{"formula": "orthorhombic LiTi₂N₃", "sg": "No. 71", "xc": "DFT (r2SCAN)", "CBM effective mass [mₑ]": 0.45}
{"formula": "Fe3C-type Pd₃Si", "xc": "RPBE", "a-axis length [Å]": 5.954, "b-axis length [Å]": 7.672, "cell length c [Å]": 5.334, "expt.": "a = 5.735, b = 7.555, c = 5.26 Å (diffraction, on the paper's own axes)"}
{"formula": "rhombohedral MgS", "sg": "No. 160", "case": "(11-20) slab, terminated by MgS over MgS", "xc": "DFT (r2SCAN)", "Δz of surface Mg (positive away from the slab center) [Å]": -0.35, "Δz of surface S (positive away from the slab center) [Å]": 0.09}
{"formula": "GaCrRuO6", "sg": "P42nm", "xc": "r²SCAN+U", "avg. Bader vol. (Ga) [Å³]": 6.8, "avg. Bader vol. (Cr) [Å³]": 6.9, "avg. Bader vol. (Ru) [Å³]": 9.6, "avg. Bader vol. (O) [Å³]": 11.1}
{"formula": "Na3La9O3(BO3)8", "sg": "P-62m", "xc": "DFT (r2SCAN)", "one-dimensional rms displacement of Na atoms at 298 K [Å]": 0.127, "one-dimensional rms displacement of La atoms at 298 K [Å]": 0.070, "one-dimensional rms displacement of B atoms at 298 K [Å]": 0.076, "one-dimensional rms displacement of O atoms at 298 K [Å]": 0.093}
{"formula": "triclinic C₁₃H₁₅Cl₄N₃O₂Sn", "sg": "No. 2", "xc": "r²SCAN+rVV10", "per-atom electron population of the occupied Cl(3p) states": 5.5, "Cl 3p-band center vs. VBM (occupied states) [eV]": -2.07}
{"formula": "trigonal TaRe₃Be₈", "sg": "No. 156", "xc": "DFT (r2SCAN)", "reflectance dip wavelength [nm]": 500, "reflectance at the dip [%]": 50}
{"formula": "monoclinic La₃PSe₂", "sg": "No. 12", "xc": "PET-OMat-S (machine-learned potential)", "volume per atom [Å3/atom]": 28}
{"formula": "monoclinic ZnZrNb₂O₈", "sg": "No. 3", "xc": "hybrid DFT (HSE06)", "ε_∞": 4.74, "optical refractive index": 2.18, "birefringence δ": 0.134, "sub-bandgap reflectance": 0.137, "α_el [Å³ per formula unit]": 18.5}
{"formula": "NbNi6Ge", "sg": "P-6m2", "xc": "DFT (r2SCAN)", "per-atom electron population of the occupied Ge(4p) states": 3.1, "occupied Ge 4p band centre relative to E_F [eV]": -5.00}
{"formula": "Ba2As", "sg": "I4/mmm", "case": "(102) surface", "xc": "r²SCAN+rVV10", "surface energy [J m⁻²]": 0.5}
{"formula": "orthorhombic MgNiGa₄", "sg": "No. 63", "case": "start: PBEsol", "xc": "G0W0@PBEsol", "τ_e at 2 eV (G₀W₀, PBEsol starting point) [fs]": 13.4, "electron IMFP at 2 eV from PBEsol-based G0W0 [nm]": 11.5, "hole lifetime at 2 eV (G0W0 on PBEsol) [fs]": 8.5, "PBEsol+G₀W₀ inelastic mean free path (IMFP) of 2 eV holes [nm]": 1.6, "electron IMFP at 5 eV from PBEsol-based G0W0 [nm]": 2.53}